Calculated properties

Task: estimate the r²SCAN result for tetragonal Cr₄Mo₅ [#139].
Answer: average volume per atom 14.5 Å³ per atom

Q: What does MACE-MPA-0 (machine-learned potential) give for monoclinic AlCoPt [#12]?
A: The average volume per atom is 13.4 Å³ per atom.

Q: What does r2SCAN+rVV10 give for rhombohedral Zr₂ScTlSe₆ [#148]?
A: The average volume per atom is 30.3 Å³ per atom.

Q: What does r2SCAN+rVV10 give for hexagonal Fe₆PtCo [#187] (remark: not the ground state)?
A: The average volume per atom is 12.4 Å³ per atom.

Q: What does r²SCAN give for tetragonal GaAu₄Mg₃ [#123]?
A: The average volume per atom is 17.4 Å³ per atom.

Task: estimate the r²SCAN result for tetragonal Co₂SrSb₂ [#139].
Answer: average volume per atom 21.2 Å³ per atom

Q: What does r²SCAN give for rhombohedral In₄BAs₄Sb [#160] (external pressure of 3 GPa)?
A: The average volume per atom is 25.7 Å³ per atom.

Q: What does r²SCAN give for TaMoVCrC2 [Pm] (2 + 2 superlattice)?
A: The average volume per atom is 11.7 Å³ per atom.

Q: What does HSE06 give for trigonal TlHgKCl₆ [#149]?
A: The average volume per atom is 31.4 Å³ per atom.

Task: estimate the r²SCAN result for orthorhombic AlGa₅Ir₆ [#71].
Answer: average volume per atom 13.8 Å³ per atom

Q: What does r2SCAN+D4 give for trigonal Hg₃O [#152]?
A: The average volume per atom is 20.5 Å³ per atom.

Task: estimate the r2SCAN+rVV10 result for monoclinic Co₂BiYSe₅ [#6].
Answer: average volume per atom 24.1 Å³ per atom

Task: estimate the r²SCAN result for a substitutionally disordered alloy of Cd₀.₁Mg₀.₉CN₂ [#166].
Answer: average volume per atom 11.1 Å³ per atom

Task: estimate the r²SCAN result for cubic AlLa₂Mg [#225].
Answer: average volume per atom 29.2 Å³ per atom

Task: estimate the BEEF-vdW result for hexagonal CrS [#194].
Answer: average volume per atom 14.8 Å³ per atom
In the lab, it shows a volume of 14.81 Å³/atom (diffraction).

Q: What does TM give for orthorhombic AlGa₃In₂As₆ [#21] (under biaxial strain of -1.5% in the (001) plane)?
A: The average volume per atom is 23.9 Å³ per atom.

Task: estimate the r²SCAN result for Rb7RhO6 [Ibam].
Answer: average volume per atom 23.0 Å³ per atom

Q: What does r²SCAN give for rhombohedral RuK₄H₆ [#167]?
A: The average volume per atom is 17.4 Å³ per atom.

Task: estimate the mBEEF result for Cd2SnSSe2 [P-3m1].
Answer: average volume per atom 23.7 Å³ per atom

Task: estimate the r²SCAN result for half-Heusler ZnLiN.
Answer: average volume per atom 9.6 Å³ per atom
In experiments on ZnLiN (F-43m), the volume is 9.67 Å³/atom (diffraction).

Q: What does PBEsol give for monoclinic Y₃PS₂ [#12] (ordered Immm structure)?
A: The average volume per atom is 20.9 Å³ per atom.

Task: estimate the r2SCAN0 result for orthorhombic ordered Cd₀.₈Mg₀.₂Se₀.₄Te₀.₆ [#44].
Answer: average volume per atom 31.9 Å³ per atom

Q: What does PET-OMAD-S+D3(BJ) (machine-learned potential) give for orthorhombic SbF₃ [#40] (external pressure of 1 GPa)?
A: The average volume per atom is 14.5 Å³ per atom.
As measured, SbF3 (Ama2) at ambient pressure has a volume of 16.76 Å³/atom (diffraction).

Q: What does r²SCAN give for tetragonal Rh₅MoSc₂B₂ [#127]?
A: The average volume per atom is 13.6 Å³ per atom.

Q: What does r2SCAN+U give for monoclinic Li₂VCO₇P [#4]?
A: The average volume per atom is 10.9 Å³ per atom.

Q: What does PET-MAD-S 1.6 (machine-learned potential) give for orthorhombic WVN [#74]?
A: The average volume per atom is 11.2 Å³ per atom.

Task: estimate the r²SCAN result for cubic SnPdRhZr [#216].
Answer: average volume per atom 17.5 Å³ per atom

Q: What does r²SCAN give for orthorhombic Al₃Ho₂ [#43]?
A: The average volume per atom is 22.0 Å³ per atom.

Task: estimate the HSE06 result for Pt6InGe [I-42m].
Answer: average volume per atom 15.7 Å³ per atom

Task: estimate the r2SCAN+rVV10 result for tetragonal Al₂BaSe₄ [#87].
Answer: average volume per atom 27.8 Å³ per atom

Task: estimate the r2SCAN+rVV10 result for rhombohedral ordered Mg₀.₅Hg₀.₅S₀.₇₅Se₀.₂₅ [#160].
Answer: average volume per atom 24.8 Å³ per atom

Q: What does r²SCAN give for orthorhombic Cr₂CN [#59]?
A: The average volume per atom is 8.2 Å³ per atom.